First-principles data

rhombohedral Rb4Ce3BiS8 (R-3m)
functional: r2SCAN+rVV10 shifted to the HSE06 gap
n_∞: 2.07
optical dielectric constant: 4.30
n at 589 nm: 2.13
birefringence Δn at long wavelengths: 0.110
optical birefringence at 589 nm: 0.126
Abbe number (ν_d): 25

GaHPo (Cm)
functional: r2SCAN shifted to the HSE06 gap + SOC
n_∞: 3.04
optical dielectric constant: 9.24
n at 589 nm: 3.46
birefringence Δn at long wavelengths: 0.631
optical birefringence at 589 nm: 0.702
E_onset (direct absorption, α = 1/μm): 1.05 eV

monoclinic Tl2Ca2PuO6 (C2/m)
functional: r2SCAN shifted to the HSE06 gap
n_∞: 2.14
optical dielectric constant: 4.58
n at 589 nm: 2.23
birefringence Δn at long wavelengths: 0.112
optical birefringence at 589 nm: 0.130
E_onset (direct absorption, α = 1/μm): 3.10 eV

RbNaGa2Cl8 (R-3)
functional: r2SCAN+rVV10 shifted to the HSE06 gap
n_∞: 1.68
optical dielectric constant: 2.81
n at 589 nm: 1.70
birefringence Δn at long wavelengths: 0.009
optical birefringence at 589 nm: 0.010
Abbe number (ν_d): 46

tetragonal ytterbium(II) borohydride (P4_2/m)
functional: r2SCAN shifted to the HSE06 gap
n_∞: 1.78
optical dielectric constant: 3.18
n at 589 nm: 1.84
birefringence Δn at long wavelengths: 0.033
optical birefringence at 589 nm: 0.040
Abbe number (ν_d): 16

rhombohedral Mg2VSbO6 (R3)
functional: r2SCAN shifted to the HSE06 gap
n_∞: 1.89
optical dielectric constant: 3.57
n at 589 nm: 1.92
birefringence Δn at long wavelengths: 0.013
optical birefringence at 589 nm: 0.014
Abbe number (ν_d): 33

tetragonal RbMg2Cd2Sb3 (P-4m2)
functional: r2SCAN+rVV10 shifted to the HSE06 gap
n_∞: 3.26
optical dielectric constant: 10.6
n at 589 nm: 4.28
birefringence Δn at long wavelengths: 0.089
optical birefringence at 589 nm: 0.401
E_onset (direct absorption, α = 1/μm): 1.52 eV

antifluorite dicalcium silicide
functional: r2SCAN shifted to the HSE06 gap
n_∞: 3.15
optical dielectric constant: 9.92
n at 589 nm: 2.95
E_onset (direct absorption, α = 1/μm): 1.06 eV
calculated onset energy in excess of the band gap E_g: 0.04 eV
E_onset (direct absorption, α = 10/μm): 1.37 eV
measured: Ca2Si (Pnma): refractive index 3.53 (film, transmission and reflection spectra)

tetragonal Ba2AgScO4 (P4/mmm)
functional: r2SCAN shifted to the HSE06 gap
n_∞: 2.07
optical dielectric constant: 4.28
n at 589 nm: 2.15
birefringence Δn at long wavelengths: 0.066
optical birefringence at 589 nm: 0.083
Abbe number (ν_d): 18

triclinic Li2PbPuCl8 (P-1)
functional: r2SCAN+rVV10 shifted to the HSE06 gap
n_∞: 1.86
optical dielectric constant: 3.46
n at 589 nm: 1.94
birefringence Δn at long wavelengths: 0.111
optical birefringence at 589 nm: 0.152
E_onset (direct absorption, α = 1/μm): 2.34 eV

triclinic Na3Li3Mn2(CO3)2(PO4)2 (P1)
functional: r2SCAN+U shifted to the HSE06 gap
n_∞: 1.59
optical dielectric constant: 2.53
n at 589 nm: 1.61
birefringence Δn at long wavelengths: 0.075
optical birefringence at 589 nm: 0.079
Abbe number (ν_d): 64

eldfellite (sodium iron(III) sulfate)
functional: r2SCAN+U shifted to the HSE06 gap
n_∞: 1.71
optical dielectric constant: 2.94
n at 589 nm: 1.76
birefringence Δn at long wavelengths: 0.014
optical birefringence at 589 nm: 0.024
Abbe number (ν_d): 19

triclinic PuSe2Br2 (P-1)
functional: r2SCAN+rVV10 shifted to the HSE06 gap
n_∞: 2.62
optical dielectric constant: 6.88
n at 589 nm: 2.12
birefringence Δn at long wavelengths: 0.308
optical birefringence at 589 nm: 0.472
E_onset (direct absorption, α = 1/μm): 1.04 eV

trigonal RaIr2O6 (P-31m)
functional: r2SCAN shifted to the HSE06 gap
n_∞: 3.09
optical dielectric constant: 9.56
n at 589 nm: 4.58
birefringence Δn at long wavelengths: 1.218
optical birefringence at 589 nm: 3.060
E_onset (direct absorption, α = 1/μm): 1.80 eV

AgPbBiF6 (P-31c)
functional: r2SCAN shifted to the HSE06 gap + SOC
n_∞: 1.73
optical dielectric constant: 2.99
n at 589 nm: 1.77
birefringence Δn at long wavelengths: 0.034
optical birefringence at 589 nm: 0.036
Abbe number (ν_d): 27

triclinic Cu3Mo2O9 (P-1)
functional: r2SCAN shifted to the HSE06 gap
n_∞: 2.08
optical dielectric constant: 4.35
n at 589 nm: 2.16
birefringence Δn at long wavelengths: 0.131
optical birefringence at 589 nm: 0.164
Abbe number (ν_d): 19

rhombohedral Cu2TcCl6 (R-3)
functional: r2SCAN+rVV10 shifted to the HSE06 gap
n_∞: 2.48
optical dielectric constant: 6.14
n at 589 nm: 4.00
birefringence Δn at long wavelengths: 0.375
optical birefringence at 589 nm: 1.719
E_onset (direct absorption, α = 1/μm): 1.93 eV

triclinic Na2AgPbCl8 (P-1)
functional: r2SCAN+rVV10 shifted to the HSE06 gap
n_∞: 2.05
optical dielectric constant: 4.21
n at 589 nm: 2.05
birefringence Δn at long wavelengths: 0.439
optical birefringence at 589 nm: 0.494
E_onset (direct absorption, α = 1/μm): 1.69 eV

cubic Mg2HfO4 (Fd-3m)
functional: r2SCAN shifted to the HSE06 gap
n_∞: 1.84
optical dielectric constant: 3.38
n at 589 nm: 1.86
Abbe number (ν_d): 51
E_onset (direct absorption, α = 1/μm): 6.37 eV
calculated onset energy in excess of the band gap E_g: 0.27 eV

trigonal lithium hafnium chloride (P-31c)
functional: r2SCAN+rVV10 shifted to the HSE06 gap
n_∞: 1.82
optical dielectric constant: 3.30
n at 589 nm: 1.85
birefringence Δn at long wavelengths: 0.023
optical birefringence at 589 nm: 0.025
Abbe number (ν_d): 34

rhombohedral K2BeMnCl6 (R32)
functional: r2SCAN+U+rVV10 shifted to the HSE06 gap
n_∞: 1.55
optical dielectric constant: 2.41
n at 589 nm: 1.57
birefringence Δn at long wavelengths: 0.069
optical birefringence at 589 nm: 0.074
Abbe number (ν_d): 46

triclinic C8H8NO9Pr (P-1)
functional: r2SCAN+rVV10 shifted to the HSE06 gap
n_∞: 1.77
optical dielectric constant: 3.13
n at 589 nm: 1.82
birefringence Δn at long wavelengths: 0.285
optical birefringence at 589 nm: 0.327
Abbe number (ν_d): 22

triclinic Al(C4O4)(OH)·3H2O (P-1)
functional: r2SCAN+rVV10 shifted to the HSE06 gap
n_∞: 1.70
optical dielectric constant: 2.89
n at 589 nm: 1.75
birefringence Δn at long wavelengths: 0.353
optical birefringence at 589 nm: 0.405
Abbe number (ν_d): 20

monoclinic Sr2Co(BO3)2 (C2/m)
functional: r2SCAN+U shifted to the HSE06 gap
n_∞: 1.77
optical dielectric constant: 3.13
n at 589 nm: 1.79
birefringence Δn at long wavelengths: 0.071
optical birefringence at 589 nm: 0.075
Abbe number (ν_d): 56